DFT results

formula & space group & system & lab value & functional & V/N [Å3/atom] \\
\hline
Ge2 Ti1 & P6$_{2}$22, no. 180 & - & Ge2 Ti1 (Fddd): volume = 15.97 Å³/atom (diffraction) & DFT-r2SCAN & 16 \\
V2BrClF4 & P2/m & - & - & r2SCAN+U+rVV10 & 18 \\
Co4 Fe1 Ni1 Pt6 & Pmm2, no. 25 & - & - & DFT-PBEsol & 13 \\
TiSn & P63/mmc & - & - & PET-OMAD-S (machine-learned potential) & 26 \\
Ca2 Eu1 F8 Na1 & I4/mmm, no. 139 & - & - & DFT-r2SCAN & 14 \\
N3 Nb4 Ti2 & Cm, no. 8 & - & - & mBEEF & 13 \\
CmMoO$_{4}$Cl & Pc, no. 7 & - & - & DFT-r2SCAN & 15 \\
C3 Ge8 Sn1 & Pmm2, no. 25 & - & - & GFN1-xTB (tight binding) & 19 \\
Sc2InAl2N5 & C2/m & -1% biaxial strain in the (001) plane & - & DFT-PBEsol & 10 \\
Al2 Ba1 Cu2 Mg1 & P-3m1, no. 164 & - & - & HISS+SOC & 22 \\
Ag6ZnF12 & R-3 & - & - & DFT-r2SCAN & 14 \\
Ru4 Sn1 Y5 & P4/mmm, no. 123 & - & - & DFT-r2SCAN & 21 \\
Br5 Cs2 In1 & I4mm, no. 107 & - & - & r2SCAN+rVV10 & 40 \\
S1 Tc1 Te1 & F-43m, no. 216 & - & - & DFT-r2SCAN & 22 \\
Na1 O6 Rb3 Te2 & P-3m1, no. 164 & - & - & DFT-r2SCAN & 21 \\
Pt5 Zn3 & Cmmm, no. 65 & under uniaxial strain of +2% in the [001] direction & - & DFT-r2SCAN & 15 \\
Nb2Rh & Fmmm & - & - & rVV10 & 17 \\
Mg5 Zr3 & I4/mmm, no. 139 & -3% isotropic strain within the (001) plane & - & EAM (force field) & 21 \\
Na2 O12 Se4 Zn3 & C2/c, no. 15 & - & volume = 14.16 Å³/atom (293 K, diffraction) & DFT-r2SCAN & 14 \\
delta-MoN & P6$_{3}$mc, no. 186 & - & volume = 10.01 Å³/atom (diffraction) & DFT-HSE06 & 10 \\
cubic Ca2Sn & Fm-3m & - & - & DFT-r2SCAN & 36 \\
Pb & Fm-3m & - & volume = 30.33 Å³/atom (diffraction) & vdW-DF2 & 36 \\
Al1 Ca2 Rh2 Zn1 & Ibam, no. 72 & - & - & DFT-r2SCAN & 20 \\
S1 Te3 Zn4 & R3m, no. 160 & - & - & DFT-PBEsol & 26 \\
InAl3As2P2 & P3m1 & -0.5% uniaxial strain along [11-20] & - & DFT-r2SCAN & 23 \\
ullmannite-type IrBiSe & - & - & - & PET-MAD-S 1.6 (machine-learned potential) & 21 \\
Mo2O2ICl7 & P1 & at 1 GPa & - & rev-vdW-DF2 & 23 \\
Hg3 S2 Se1 & P6$_{3}$mc, no. 186 & - & - & r2SCAN+D3(BJ)-ATM & 27 \\
Cs2Mn3I8 & C2/m & - & - & r2SCAN+U+rVV10 & 43 \\
Ag3 F7 Zr1 & Cm, no. 8 & - & - & DFT-r2SCAN & 15 \\
H2 Na3 O6 Re1 & P2$_{1}$/m, no. 11 & - & - & DFT-r2SCAN & 11 \\
C14 ZrAl2 & P63/mmc & - & - & OFR2 & 17 \\